First-principles data

At the HSE06+D3(BJ) level, a neutral missing Sn atom (v_Sn) (site 2 of 4) in trigonal ordered SnS0.75Se0.5Te0.75 [P3m1] (36-atom cell, from the pure elements) (remark: doubtful: it includes the strain energy of another functional's geometry) shows a formation energy of 0.47 eV.

Measurements on Rh2O3 (R-3c) find an optical gap of 1.22 eV (corundum, 298 K, indirect, reflectance). According to HSE06 hybrid DFT, Rh2O3 [R-3c] has a theoretical band gap of 2.53 eV.

At the MACE-MPA-0 (machine-learned potential) level, tetragonal ordered Hf0.75Ti0.25N [P4/mmm] shows an average volume per atom of 11.2 Å^3/atom.

At the r2SCAN meta-GGA level, CsLiSe [P42/mmc] shows a min. optical phonon freq. at Γ (imag. as negative) of -146.6 cm⁻¹.

At the r2SCAN meta-GGA level, tetragonal YB4 (yttrium tetraboride) [P4/mbm] shows a maximum phonon energy of 150 meV.

As measured, KBO2 (R-3c) has a refractive index of 1.45 (hexagonal, at 589 nm, along c). According to r2SCAN shifted to the HSE06 gap, rhombohedral KBO2 (potassium metaborate) [R-3c] has a refractive index in the long-wavelength limit of 1.53, a high-frequency relative permittivity of 2.34, an index of refraction at 589 nm of 1.54, a Δn(λ → ∞) of 0.077, a birefringence at a wavelength of 589 nm of 0.080 and a ν_d of 73.

At the r2SCAN meta-GGA level, tetragonal intermetallic Fe4Ir(101) [I4/m] (outermost layer Fe, subsurface Fe and Ir) shows a surface energy γ of 2.64 J/m².

At the HSE06 + SOC level, holes in trigonal ordered W0.75Mo0.25SeS [P3m1] shows a thermopower at 900 K for a doping level of 1e+18 cm⁻³ of 468 μV K⁻¹, a thermopower at 900 K for a doping level of 1e+19 cm⁻³ of 348 μV K⁻¹, a thermopower at 900 K for a doping level of 1e+20 cm⁻³ of 177 μV K⁻¹ and a thermopower at 900 K for a doping level of 1e+21 cm⁻³ of 89 μV K⁻¹.

According to DFT (PBEsol), orthorhombic ordered Sc0.25Ga0.25Al0.5N [Cmmm] (+0.75% uniaxial strain along [100]) has an average volume per atom of 9.4 Å^3/atom.

According to vdW-DF2, tetragonal intermetallic ZrTiCu [P4/nmm] has an average volume per atom of 18.2 Å^3/atom.

At the r2SCAN with HSE06 band edges level, interstitial O (O_i) in β-lutetium disilicate (remark: further charges may be stable) shows a ZPL energy for electron capture by the 0 charge state of 3.88 eV and an E_rel (e⁻ capture at q = 0) of 4.22 eV.

In experiments on BaZrS3 (distorted perovskite, Pnma), the band gap is 1.85 eV (ceramic, optical measurement). At the r2SCAN meta-GGA level, monoclinic BaZrS3 (barium zirconium trisulfide) [Cc] shows a bandgap (r2SCAN, SOC not included) of 0.54 eV.